## TlSmS$_{2}$ (R$\bar{3}$m)
r2SCAN+rVV10 results
vibrational contribution to the entropy at 50 K: 32.0 J/(mol K)
vibrational contribution to the entropy at 100 K: 70.0 J/(mol K)
vibrational contribution to the entropy at 200 K: 125.6 J/(mol K)
vibrational contribution to the entropy at 298 K: 162.8 J/(mol K)
vibrational contribution to the entropy at 600 K: 230.4 J/(mol K)
vibrational contribution to the entropy at 1000 K: 281.2 J/(mol K)

## TaRuSb (F$\bar{4}$3m)
r2SCAN meta-GGA results
vibrational contribution to the entropy at 50 K: 7.5 J/(mol K)
vibrational contribution to the entropy at 100 K: 30.0 J/(mol K)
vibrational contribution to the entropy at 200 K: 69.6 J/(mol K)
vibrational contribution to the entropy at 298 K: 96.9 J/(mol K)
vibrational contribution to the entropy at 600 K: 147.6 J/(mol K)
vibrational contribution to the entropy at 1000 K: 185.4 J/(mol K)

## S$_{4}$I$_{2}$O$_{15}$ (P1)
r2SCAN+rVV10 results
vibrational contribution to the entropy at 50 K: 55 J/(mol K)
vibrational contribution to the entropy at 100 K: 141 J/(mol K)
vibrational contribution to the entropy at 200 K: 290 J/(mol K)
vibrational contribution to the entropy at 298 K: 412 J/(mol K)
vibrational contribution to the entropy at 600 K: 691 J/(mol K)
vibrational contribution to the entropy at 1000 K: 932 J/(mol K)

## Sr$_{7}$CaRh$_{2}$O$_{12}$ (R32)
r2SCAN meta-GGA results
vibrational contribution to the entropy at 50 K: 33 J/(mol K)
vibrational contribution to the entropy at 100 K: 132 J/(mol K)
vibrational contribution to the entropy at 200 K: 343 J/(mol K)
vibrational contribution to the entropy at 298 K: 515 J/(mol K)
vibrational contribution to the entropy at 600 K: 862 J/(mol K)
vibrational contribution to the entropy at 1000 K: 1135 J/(mol K)

## MgMnO$_{3}$ (Pnma)
r2SCAN+U results
vibrational contribution to the entropy at 50 K: 1.5 J/(mol K)
vibrational contribution to the entropy at 100 K: 11.0 J/(mol K)
vibrational contribution to the entropy at 200 K: 42.5 J/(mol K)
vibrational contribution to the entropy at 298 K: 73.5 J/(mol K)
vibrational contribution to the entropy at 600 K: 146.5 J/(mol K)
vibrational contribution to the entropy at 1000 K: 206.5 J/(mol K)

## potassium hexachlorotellurate (K$_{2}$TeCl$_{6}$) (P2$_{1}$/c)
r2SCAN+rVV10 results
vibrational contribution to the entropy at 50 K: 64.8 J/(mol K)
vibrational contribution to the entropy at 100 K: 157.5 J/(mol K)
vibrational contribution to the entropy at 200 K: 287.1 J/(mol K)
vibrational contribution to the entropy at 298 K: 371.7 J/(mol K)
vibrational contribution to the entropy at 600 K: 524.7 J/(mol K)
vibrational contribution to the entropy at 1000 K: 639.0 J/(mol K)

## MgIn$_{2}$TiO$_{6}$ (R3)
r2SCAN meta-GGA results
vibrational contribution to the entropy at 50 K: 9 J/(mol K)
vibrational contribution to the entropy at 100 K: 39 J/(mol K)
vibrational contribution to the entropy at 200 K: 114 J/(mol K)
vibrational contribution to the entropy at 298 K: 182 J/(mol K)
vibrational contribution to the entropy at 600 K: 332 J/(mol K)
vibrational contribution to the entropy at 1000 K: 454 J/(mol K)

## strontium sulphide (SrS) (Pm$\bar{3}$m)
r2SCAN meta-GGA results
vibrational contribution to the entropy at 50 K: 11.2 J/(mol K)
vibrational contribution to the entropy at 100 K: 30.2 J/(mol K)
vibrational contribution to the entropy at 200 K: 58.6 J/(mol K)
vibrational contribution to the entropy at 298 K: 77.2 J/(mol K)
vibrational contribution to the entropy at 600 K: 111.4 J/(mol K)
vibrational contribution to the entropy at 1000 K: 136.6 J/(mol K)
lab value: SrS (Fm-3m): standard entropy = 68.2 J/(mol K) (298.15 K, evaluated compilation)

## Na$_{2}$Te$_{2}$O$_{7}$ (Imma)
r2SCAN meta-GGA results
vibrational contribution to the entropy at 50 K: 13 J/(mol K)
vibrational contribution to the entropy at 100 K: 55 J/(mol K)
vibrational contribution to the entropy at 200 K: 145 J/(mol K)
vibrational contribution to the entropy at 298 K: 220 J/(mol K)
vibrational contribution to the entropy at 600 K: 384 J/(mol K)
vibrational contribution to the entropy at 1000 K: 517 J/(mol K)

## BiCoSbO$_{6}$ (P4$_{2}$nm)
r2SCAN+U results
vibrational contribution to the entropy at 50 K: 9.9 J/(mol K)
vibrational contribution to the entropy at 100 K: 40.5 J/(mol K)
vibrational contribution to the entropy at 200 K: 110.7 J/(mol K)
vibrational contribution to the entropy at 298 K: 172.8 J/(mol K)
vibrational contribution to the entropy at 600 K: 307.8 J/(mol K)
vibrational contribution to the entropy at 1000 K: 416.7 J/(mol K)

## BaNiC$_{2}$ (Amm2)
r2SCAN meta-GGA results
vibrational contribution to the entropy at 50 K: 9.2 J/(mol K)
vibrational contribution to the entropy at 100 K: 29.6 J/(mol K)
vibrational contribution to the entropy at 200 K: 67.2 J/(mol K)
vibrational contribution to the entropy at 298 K: 96.0 J/(mol K)
vibrational contribution to the entropy at 600 K: 155.6 J/(mol K)
vibrational contribution to the entropy at 1000 K: 203.2 J/(mol K)

## NaCa$_{3}$RuO$_{6}$ (R$\bar{3}$c)
r2SCAN meta-GGA results
vibrational contribution to the entropy at 50 K: 8 J/(mol K)
vibrational contribution to the entropy at 100 K: 45 J/(mol K)
vibrational contribution to the entropy at 200 K: 139 J/(mol K)
vibrational contribution to the entropy at 298 K: 219 J/(mol K)
vibrational contribution to the entropy at 600 K: 388 J/(mol K)
vibrational contribution to the entropy at 1000 K: 524 J/(mol K)